Values from experiment

CsCoH5C2P2O6 (P21/c, 68 atoms per cell, 293 K, diffraction) | measured | cell volume 840.5 Å³
Zr (P63/mmc, 2 atoms per cell, 298 K) | measured | cell volume 46.56 Å³
Dy2Zn17 (P63/mmc, Z = 2, diffraction) | measured | cell volume 609.6 Å³
K2InP2S7 (C2/m, Z = 4, 100 K, diffraction) | measured | cell volume 1215 Å³
Ti3Hg (Pm-3n, Z = 2, diffraction) | measured | cell volume 139.6 Å³
HgBa2Ca2Cu3O8 (tetragonal, P4/mmm, 16 atoms per cell, unspecified oxygen excess) | measured | cell volume 234.8 Å³
C9H7F2NO (P-1, 40 atoms per cell, 100 K, diffraction) | measured | cell volume 386 Å³
Mg3N2 (Mn2O3 type, Ia-3, 80 atoms per cell) | measured | cell volume 970.3 Å³
ZrSiS (tetragonal layered, P4/nmm, Z = 2) | measured | cell volume 101.3 Å³
YbPdSb (Pnma, 12 atoms per cell, X-ray diffraction) | measured | cell volume 261.2 Å³
Cs5Ga3Se7 (C2/m, 60 atoms per cell, diffraction) | measured | cell volume 2158 Å³
BaAlBO3F2 (P63/m, 16 atoms per cell, diffraction) | measured | cell volume 194 Å³
CaTe (NaCl type, Fm-3m, 8 atoms per cell) | measured | cell volume 257.3 Å³
TiFe2 (MgZn2 type, P63/mmc, Z = 4) | measured | cell volume 153.5 Å³
Pr3Ni6Ga2 (Ce3Ni6Si2 type, Im-3m, Z = 4) | measured | cell volume 740.2 Å³
DyMg (Pm-3m, Z = 1, powder, diffraction) | measured | cell volume 53.11 Å³
MnSb2O6 (P321, Z = 3, diffraction) | measured | cell volume 317.1 Å³
C5H8O3N4 (P32, 60 atoms per cell, 150 K, diffraction) | measured | cell volume 557.5 Å³
GdAl3 (Mg3Cd type, P63/mmc, 8 atoms per cell) | measured | cell volume 158.8 Å³
MgS (cubic, Fm-3m, 8 atoms per cell, 298 K) | measured | cell volume 140.6 Å³
La5Si3 (Cr5B3 type, I4/mcm, 32 atoms per cell) | measured | cell volume 888 Å³
Nd3Ag4Sn4 (Immm, Z = 2, powder diffraction) | measured | cell volume 523.6 Å³
Na5HfAs3 (P21/c, Z = 4, diffraction) | measured | cell volume 881.3 Å³
InAsF6 (R-3, hexagonal axes, Z = 3, single crystal, 200 K, single-crystal X-ray diffraction) | measured | cell volume 377.6 Å³
KSi18C14O40 (P-6m2, Z = 1, 273 K, diffraction) | measured | cell volume 1142 Å³
Ti5Ge3 (Mn5Si3 type (D8_8), P63/mcm, Z = 2, X-ray diffraction) | measured | cell volume 258.5 Å³
AlS2NCl4 (Pnma, Z = 4, diffraction) | measured | cell volume 880.3 Å³
CsTmP4H12O18 (C2/c, Z = 4, diffraction) | measured | cell volume 1605 Å³
CaO (cubic, Fm-3m, 8 atoms per cell, powder, phase in biochar gasified at 700 C, XRD Rietveld refinement) | measured | cell volume 111.4 Å³
Lu2Fe3Si5 (Sc2Fe3Si5 type, P4/mnc, 40 atoms per cell) | measured | cell volume 576 Å³
NdMg (Pm-3m, 2 atoms per cell, diffraction) | measured | cell volume 57.51 Å³
Sr4GaCN5 (P21/c, Z = 4, 150 K, diffraction) | measured | cell volume 736.2 Å³